* C20H20Cl2N4PtS4 (space group P-1): r²SCAN+rVV10 energy above the convex hull 198 meV/atom, cohesive energy of the solid 4.83 eV per atom, D<sub>calc</sub> 1.99 g/cm³, E<sub>form</sub> (SOC) -0.101 eV per atom
* rhombohedral AuF<sub>6</sub>Li (space group #148): GGA-PBEsol lowest Γ-point phonon frequency excluding acoustic modes (imaginary reported as negative) 106.4 cm-1
* orthorhombic C<sub>2</sub>La<sub>2</sub>Mo (space group #62): r²SCAN bare Drude plasma energy 2.48 eV, minimum unscreened ħω_p over polarizations 2.07 eV, lowest plasmon energy 12.27 eV, solar absorptance of an opaque sample 52 %, daylight transmission at 10 nm thickness 37 %, energy width ΔE of the hyperbolic window 0.00 eV
* SrTiO2 (space group P4/mmm): r²SCAN+U (remark: the magnetic order is undecided) magnetization M 0.03 Bohr magnetons per atom
* VCo3 (space group Pm-3m): r²SCAN Curie transition temperature 860 K, T<sub>MF</sub> 1050 K, Curie–Weiss θ -1620 K, total magnon bandwidth W<sub>mag</sub> 790 meV
* monoclinic Be<sub>2</sub>Te<sub>3</sub>Zn (space group #9): HSE optical dielectric constant 7.01, real part of the refractive index 2.65, birefringence 0.015, electronic zero-frequency reflectivity R(0) 0.204, α<sub>e</sub> 23.4 Å³ per formula unit
* rhombohedral Li<sub>2</sub>NbO<sub>6</sub>Ta (space group #146), Mn<sub>Li</sub>, at (0, 0, 0), Wyckoff 3a: r²SCAN with HSE06 band edges (remark: further charges may be stable) PL band width W(300 K) for hole capture by the +2 state 0.73 eV
* hexagonal ruthenium (10-11) on a cubic copper (110) substrate, coincidence cell 4: r²SCAN+rVV10 work per unit area to separate the interface into two free surfaces 3.81 J m⁻², shortest interatomic distance across the interface 2.34 angstrom, ΔΦ (Ru relative to Cu) 0.457 eV
* monoclinic CdCu<sub>2</sub>GeSTe<sub>3</sub> (space group #8): r²SCAN+rVV10 BTE-calculated LTC along the a axis at 300 K using r2SCAN 4.29 W m⁻¹ K⁻¹, component of the lattice thermal conductivity tensor along b at 300 K (DFT-r2SCAN, BTE) 3.99 W m⁻¹ K⁻¹, lattice thermal conductivity along the c axis at 300 K (BTE, r2SCAN) 3.79 W m⁻¹ K⁻¹, Λ<sub>50</sub> at 300 K (phonon BTE, r2SCAN) 107.4 nm, directionally averaged lattice thermal conductivity κ<sub>l</sub> at 300 K for a monoisotopic composition (Peierls–Boltzmann equation, r2SCAN) 3.94 W m⁻¹ K⁻¹, four-phonon (4ph) share of scattering among the phonons responsible for heat transport at 300 K from the Peierls–Boltzmann equation in r2SCAN 14.7 %
* tetragonal Al<sub>2</sub>CoIr (space group #123): r²SCAN+SOC magnetization M 0.10 Bohr magnetons per atom
* tetragonal ThNI (thorium nitride iodide) (space group #129), T = 300 K: r²SCAN+rVV10 median group velocity of heat-carrying phonons along the direction of highest thermal conductivity 1.8 km/s, median τ<sub>ph</sub> (heat carriers, highest-κ direction) 17 ps
* cubic aluminium antimonide: r²SCAN volume 29.5 Å^3/atom; vs lab value: volume 28.86 Å³/atom (diffraction)
* orthorhombic CrCu<sub>5</sub> (space group #65), with the lattice vectors of CrNi<sub>5</sub>: GGA-PBEsol average DOS within approximately ±0.2 eV of the Fermi level 0.510 states/eV per atom, spin polarization P close to the Fermi level 5.16 %, maximum atom-resolved spin moment 2.836 μ_B, orbital moment of the most magnetic element -0.012 μ_B
* monoclinic MnNi<sub>8</sub>Pt<sub>2</sub> (space group #12): SevenNet-0 (machine-learned potential) arithmetic mean of the Voigt and Reuss shear moduli 63.91 GPa, aggregate Young's modulus Y (VRH) 175.7 GPa, Voigt-Reuss-Hill Poisson ratio ν<sub>VRH</sub> 0.375, longitudinal wave speed c<sub>L</sub> in a polycrystal 5.231 km/s, isotropic aggregate V<sub>S</sub> 2.342 km/s, Debye temperature from elastic constants 345.0 K
* hexagonal zinc (0001) contact on rhombohedral calcium stannate (0001): r²SCAN+rVV10 with HSE06 band edges (remark: this method failed a lab check: a barrier's change between two metals on one substrate) Schottky barrier Φ<sub>n</sub> 1.39 eV, Schottky barrier Φ<sub>p</sub> 3.42 eV
* monoclinic Ga<sub>4</sub>O<sub>8</sub>Si (space group #12): a fit to the RPA's screening (on r²SCAN's bands) range-separation parameter of the model dielectric function 1.47 Å⁻¹
* NaI, neutral I vacancy, rock-salt, charge 0, unpaired electrons: 1: CCSD(T) embedded in RPA+ (remark: In sodium's salts so few virtual orbitals probably leave it 0.1 to 0.3 eV too low; this method missed its lab check) E<sub>form</sub> vs. ½ I2(g) 4.07 eV
* cubic NO<sub>3</sub>Sc<sub>4</sub> (space group #221): r²SCAN bulk modulus B<sub>0</sub> 200 GPa
* rhombohedral S<sub>3</sub>SeTiW (space group #160): SCAN+rVV10 (remark: doubtful: it includes the strain energy of another functional's geometry) formation energy from the elements -1.05 eV per atom
* rhombohedral InLuSe<sub>2</sub> (space group #160), -0.5% equibiaxial strain in (0001): HISS (remark: without LO-TO splitting) top zone-centre optical mode 172 cm-1
* orthorhombic C<sub>4</sub>HfTa<sub>3</sub> (space group #47), with the lattice vectors of Ta<sub>3</sub>TiC<sub>4</sub>: r²SCAN+SOC average DOS within approximately ±0.2 eV of the Fermi level 0.292 states/eV per atom
* KMo3Si6N12 (space group P-62m): r²SCAN+rVV10 bulk modulus B<sub>0</sub> 75 GPa
* TaNb3Mn4 (space group P4/mmm): r²SCAN D(E<sub>F</sub>) with spin-orbit interaction 0.29 per eV per atom, cohesive energy E<sub>c</sub> including the spin-orbit interaction 4.96 eV per atom
* tetragonal MgNi<sub>8</sub> (space group #139), with the lattice vectors of Ni<sub>8</sub>Al: SCAN+rVV10 magnetization M 0.51 Bohr magnetons per atom